LiAlC2N4 (Pbcn)
functional: DFT-r2SCAN
atomic volume: 9.9 Å³/atom

LiCu4Ga15As10S10 (P-4)
functional: DFT-r2SCAN
atomic volume: 20.8 Å³/atom

Co7W (Fm-3m), ε_biax = +2% in the (001) plane
functional: EAM (force field)
atomic volume: 11.9 Å³/atom

InIr2Y2 (Immm)
functional: r²SCAN+rVV10
atomic volume: 21.2 Å³/atom

ordered Ta0.5Nb0.5B (Amm2)
functional: DFT-r2SCAN
atomic volume: 11.3 Å³/atom

ordered Y2Si1.5Ge1.5 (Cm)
functional: DFT-r2SCAN
atomic volume: 21.0 Å³/atom

PtRuCa2O6 (C2/m)
functional: mBEEF
atomic volume: 11.5 Å³/atom

CuMgP (P6_3mc)
functional: MS1
atomic volume: 14.8 Å³/atom

ordered Hf0.5Ti2.5C2 (P3m1), under an applied pressure of 16 GPa
functional: r²SCAN+SOC
atomic volume: 11.7 Å³/atom

ScZr2Co9 (R-3m)
functional: DFT-r2SCAN
atomic volume: 13.4 Å³/atom

Pd5Ti3 (P4/mmm), under an applied pressure of 10 GPa
functional: HSE12s+SOC
atomic volume: 14.5 Å³/atom

InCdPt10 (Cmmm), 1/1 SL
functional: DFT-r2SCAN
atomic volume: 15.9 Å³/atom

Na2NpO2Cl4 (C2/m)
functional: DFT-r2SCAN
atomic volume: 23.1 Å³/atom

DyKS2 (R-3m)
functional: DFT-r2SCAN
atomic volume: 25.8 Å³/atom
measured: volume 25.68 Å³/atom (294 K, diffraction)

Ca2CuGa3 (Pmm2)
functional: DFT-r2SCAN
atomic volume: 21.0 Å³/atom

Sc6FeAs2 (P-62m)
functional: DFT-r2SCAN
atomic volume: 20.0 Å³/atom

ilmenite-type NbLiO3 (R-3)
functional: HSEsol
atomic volume: 10.9 Å³/atom
measured: volume 11.26 Å³/atom (diffraction)

AlLuH4F2 (I4/mmm)
functional: DFT-HSE06
atomic volume: 14.0 Å³/atom

Ca2RhPtZn (Imm2)
functional: DFT-r2SCAN
atomic volume: 20.5 Å³/atom

AlBeH5 (C2/c)
functional: DFT-r2SCAN
atomic volume: 8.5 Å³/atom

GaInIr2Fe2Hf2 (P-4m2)
functional: DFT-r2SCAN
atomic volume: 15.2 Å³/atom

CdCu2SiSe2Te2 (C2)
functional: DFT-PBEsol
atomic volume: 24.5 Å³/atom

WVSe4 (P-6m2)
functional: r²SCAN+rVV10
atomic volume: 20.6 Å³/atom

Sc3La2Si4 (P2_1/c)
functional: DFT-r2SCAN
atomic volume: 22.2 Å³/atom